## lutetium titanium oxide (Lu2TiO5) (space group Cmcm)
r2SCAN results
electronic permittivity by r2SCAN: 4.18

## C11H14O8 (space group P2_1)
r²SCAN+rVV10 results
computed least direct gap: 4.54 eV

## barium osmium hydride (Ba2OsH6) (space group Fm-3m), T/K = 300
r2SCAN results
frequency below which heat is carried in 100 nm grains (50%): 65 cm-1
frequency below which heat is carried in 100 nm grains (90%): 104 cm-1

## La0.5Sr0.5O1.25 glass
r²SCAN+rVV10 results
remark: a learned potential made the glass
harmonic heat capacity (100 K): 0.203 J/(g K)
harmonic heat capacity (150 K): 0.277 J/(g K)
harmonic heat capacity (200 K): 0.323 J/(g K)
harmonic heat capacity (250 K): 0.351 J/(g K)
harmonic heat capacity (300 K): 0.369 J/(g K)
harmonic heat capacity (400 K): 0.390 J/(g K)

## fcc Al(111) deposited on cubic YN(100)
r²SCAN+rVV10 results
remark: this method failed a lab check: work of separation
work of separation: 1.41 J/m²

## amorphous GeO2, Ti on Ge's site
HSE06 results
remark: this method failed its lab check; a learned potential made the glass
standard deviation over sites of the transition level above valence band (+1/0): 0.26 eV
standard deviation over sites of the transition level above valence band (-1/-2): 1.18 eV

## NaZnFe2(PO4)3 (space group P2_12_12_1)
r²SCAN+U results
electron density of states mass: 14 m_e
effective density of conduction states at 300 K: 1.4e+21 per cm³
distance to the next conduction band of its spin: 0.00 eV
distance to the conduction bottom of the other spin: 0.15 eV
hole mass: 19 m_e
hole density of states mass: 13 m_e

## Tl2TeCl6 (space group Fm-3m), holes
HSE06 with spin–orbit coupling results
Seebeck coefficient at 600 K (doping 1e+18 per cm³): 774 μV/K
Seebeck coefficient at 600 K (doping 1e+19 per cm³): 575 μV/K
Seebeck coefficient at 600 K (doping 1e+20 per cm³): 376 μV/K
Seebeck coefficient at 600 K (doping 1e+21 per cm³): 173 μV/K

## erbium indium nitride (Er3InN) (space group Pm-3m)
r2SCAN results
volume: 21.2 Å³/atom
measured: volume = 21.25 Å³/atom (diffraction)

## strontium silver bismuth oxide (Sr2AgBiO6) (space group P2_1/c)
r2SCAN results
formation energy: -1.69 eV/atom

## BaAg2GeSe3S (space group P1)
r²SCAN with spin–orbit coupling results
remark: The undoped crystal's own electrons and holes change the coefficient by 10 μV/K or more up to 10¹⁹ per cm³ at 900 K, and the second set's often at heavier doping and lower temperature too. Those values hang on the gap, and on giving electrons and holes the same relaxation time. r2SCAN usually makes a gap too narrow. HSE06 gives these bands a gap of 1.13 eV
undoped Seebeck coefficient (third, 300 K): -265 μV/K
undoped Seebeck coefficient (third, 600 K): -178 μV/K
undoped Seebeck coefficient (third, 900 K): -131 μV/K

## ScPd6Au intermetallic (space group P4/mmm)
r2SCAN results
plasma frequency: 4.72 eV
rms Fermi velocity: 3.94 ×10⁵ m/s
resistivity times mean free path: 10.7 ×10⁻¹⁶ Ω m²
lowest plasma frequency: 4.35 eV
highest plasma frequency: 4.89 eV
resistivity times mean free path along best axis: 10.2 ×10⁻¹⁶ Ω m²